Computed values

Crystal; Symmetry; Case; expt.; Theory; Remark; Result
AlGaAg; I4mm; -; -; DFT-r2SCAN; -; "width of the hyperbolic region 0.00 eV; avg. Im ε_inter for λ from 800 to 2500 nm 48"
AuLiS; Fddd; -; -; DFT-r2SCAN; -; bulk modulus B0 43 GPa
BaLa2PtO5; P4/mbm; Ba on La's site; -; DFT-HSE06; further charges may be stable; "(0/-1) level relative to the valence band maximum 0.40 eV; (0/-1) level's depth below the conduction band minimum 3.27 eV"
cubic YNiBi(100) deposited on monoclinic Y2SiO5(10-1); -; -; -; r²SCAN+rVV10; -; "interfacial work of separation 1.37 J/m2; shortest nearest-neighbor distance across the interface 1.93 Å; interface dipole potential step ΔV 0.600 eV"
quaternary Heusler CoFeCrGe; -; -; saturation moment per atom 0.75 μB (polycrystal, 5 K, M(H) in a PPMS); r²SCAN+rVV10; -; net magnetization 0.8 μB/atom
PuPO4F; Pnma; -; -; r²SCAN+U; -; net magnetization 0.6 μB/atom
Zn7Ru9Sb8; Fm-3m; -; -; DFT-r2SCAN; -; "per-atom electron population of the occupied Ru(4d) states 7.8; barycentre of the filled part of the Ru 4d band referenced to the Fermi energy -2.04 eV; per-atom electron population of the occupied Zn(3d) states 9.9; barycentre of the filled part of the Zn 3d band referenced to the Fermi energy -7.24 eV; per-atom electron population of the occupied Sb(5s) states 1.6; barycentre of the filled part of the Sb 5s band referenced to the Fermi energy -9.77 eV"
YAuTe2; R3m; -; -; vdW-DF2; without LO-TO splitting; highest Γ-point phonon frequency 198 cm^-1
NpCuPO; P4/nmm; -; -; DFT-r2SCAN; -; "neptunium 6d density of states at the Fermi energy per eV per neptunium atom 0.006; neptunium 5f density of states at the Fermi energy per eV per neptunium atom 0.21; copper 3d density of states at the Fermi energy per eV per copper atom 0.014; phosphorus 3p density of states at the Fermi energy per eV per phosphorus atom 0.029; oxygen 2p density of states at the Fermi energy per eV per oxygen atom 0.003"
RbCsGeCl4; I4mm; -; -; r²SCAN+rVV10; -; "absolute value of the nuclear quadrupole coupling constant of rubidium 6.89 MHz; maximum rubidium nuclear quadrupole resonance (NQR) frequency 3.44 MHz; principal component of the electric field gradient at the germanium site -0.71 ×10²¹ V/m²; Ge quadrupolar asymmetry parameter ηQ 0.00; absolute value of the nuclear quadrupole coupling constant of germanium 3.34 MHz; maximum germanium nuclear quadrupole resonance (NQR) frequency 0.557 MHz"
Zn2GeS4; I-42m; conduction electrons; -; HSE06+SOC; -; peak τ-scaled power factor σS²/τ at 300 K under the constraint abs(S) ≥ 100 μV K⁻¹ 5.4 ×10¹⁰ W/(m K² s)
Ti3Zr2ScN6; C2/m; -; -; DFT-r2SCAN; -; "scandium 3d density of states at the Fermi energy per eV per scandium atom 0.27; zirconium 4d density of states at the Fermi energy per eV per zirconium atom 0.38; titanium 3d density of states at the Fermi energy per eV per titanium atom 0.87; nitrogen 2p density of states at the Fermi energy per eV per nitrogen atom 0.098"
BaAl2Sb2O7; R32; self-trapped hole; -; DFT-r2SCAN; -; "stabilisation energy of the self-trapped state 0.65 eV; height of the level above the top of the valence band 2.07 eV; lattice distortion energy 1.42 eV; hopping activation energy Ea 0.22 eV"
ScY2Ca; P4/mmm; -; -; DFT-r2SCAN; -; electronic density of states at the Fermi level N(EF) 0.46 per eV per atom
ZnCdHg2S4; I-42m; -; -; r²SCAN+rVV10; -; mean atomic volume 24 Å³/atom
NiCr3B2; Fmm2; -; -; DFT-r2SCAN; -; "principal component of the electric field gradient at the nickel site 3.37 ×10²¹ V/m²; Ni quadrupolar asymmetry parameter ηQ 0.13; absolute value of the nuclear quadrupole coupling constant of nickel 13.2 MHz; maximum nickel nuclear quadrupole resonance (NQR) frequency 6.62 MHz; principal component of the electric field gradient at the boron site 1.14 ×10²¹ V/m²; B quadrupolar asymmetry parameter ηQ 0.31"